Computed values

- AlGaInP3 (Imm2, #44): PBEsol bulk modulus B_0 79 GPa
- VSmB4 (Pbam, #55): r2SCAN bulk modulus B_0 209 GPa
- PaCl4F (I4/m): r2SCAN+rVV10 bulk modulus B_0 16 GPa
- SnCdSe2 (R-3m): PET-OMAD-S (machine-learned potential) bulk modulus B_0 59 GPa
- zinc-blende BeSe (F-43m), at 4 GPa: LDA bulk modulus B_0 99 GPa [observed: BeSe (zincblende, F-43m) at ambient pressure: bulk modulus 92 GPa]
- Ta2AsP (Imm2, #44): LDA bulk modulus B_0 213 GPa
- wurtzite ZnS (P63mc): PBEsol bulk modulus B_0 79 GPa [observed: bulk modulus 76 GPa (single crystal)]
- ZnY2S4 (Fd-3m, #227): r2SCAN bulk modulus B_0 72 GPa
- D022 Al3Ti, at 1.5 GPa: PET-OMAD-S (machine-learned potential) bulk modulus B_0 107 GPa [observed: Al3Ti (tI8, I4/mmm) at ambient pressure: bulk modulus 105.6 GPa (polycrystal, average of single-crystal constants)]
- B3N2P (I-4m2, #119): MACE-MPA-0+D3(BJ) (machine-learned potential) (remark: doubtful: it relaxed to a cell whose proportions differ from the given one's by over 8%) bulk modulus B_0 236 GPa
- TiWCSi (Pmm2, #25): PBEsol bulk modulus B_0 209 GPa
- Y3Tl2Zn (P-3m1): PET-OMAD-S (machine-learned potential) bulk modulus B_0 61 GPa
- TiSiC2 (R3m, #160), -0.75% biaxial strain in the (0001) plane: PBEsol bulk modulus B_0 197 GPa
- hexagonal Nd2O3: r2SCAN+rVV10 bulk modulus B_0 139 GPa [observed: bulk modulus 135.6 GPa (A-type hexagonal, 298 K, EDXRD)]
- zinc-blende InAs (F-43m): PBEsol bulk modulus B_0 56 GPa [observed: bulk modulus 57.94 GPa]
- ZnMgSe2 (P3m1, #156): PET-MAD-S 1.6 (machine-learned potential) bulk modulus B_0 53 GPa
- alpha-B (R-3m, #166): PBEsol bulk modulus B_0 218 GPa [observed: B (alpha-B, rhombohedral, R-3m): bulk modulus 224 GPa (single crystal, single-crystal XRD under pressure)]
- Hf2CN4 (P2_1/c, #14), no spin: r2SCAN bulk modulus B_0 86 GPa
- Al3As2Sb (Imm2): PBEsol bulk modulus B_0 65 GPa
- hcp Os, at 6 GPa: PBE bulk modulus B_0 437 GPa [observed: Os (hcp, P63/mmc) at ambient pressure: bulk modulus 411 GPa]
- Re2TlRbO8 (I-4, #82): r2SCAN+rVV10 bulk modulus B_0 29 GPa
- ScAlN2 (C2/m): PBEsol bulk modulus B_0 184 GPa
- Zn2Na (Fd-3m, #227): PET-OMAD-S (machine-learned potential) bulk modulus B_0 40 GPa
- Cu3O4 (Pm-3n, #223): PBE bulk modulus B_0 157 GPa
- ScMg3LiO5 (R3m, #160): r2SCAN bulk modulus B_0 111 GPa
- V2TiMgN4 (Pnnm, #58): r2SCAN bulk modulus B_0 287 GPa
- Sn2TeSe (P4/mmm, #123): PBEsol bulk modulus B_0 52 GPa
- AlB2-type NbB2: PET-OMAD-S (machine-learned potential) bulk modulus B_0 253 GPa
- PbS (Fm-3m), on the lattice of PbSe: PET-OMAD-S (machine-learned potential) bulk modulus B_0 37 GPa [observed: unstrained PbS (galena, Fm-3m): bulk modulus 59.3 GPa]
- GaBAs2 (P-4m2, #115): PBEsol bulk modulus B_0 96 GPa
- Ho5O5BrCl4 (P4/ncc, #130): r2SCAN+rVV10 bulk modulus B_0 39 GPa
- Mo2Ti (I4/mmm, #139): PET-MAD-S 1.6 (machine-learned potential) bulk modulus B_0 162 GPa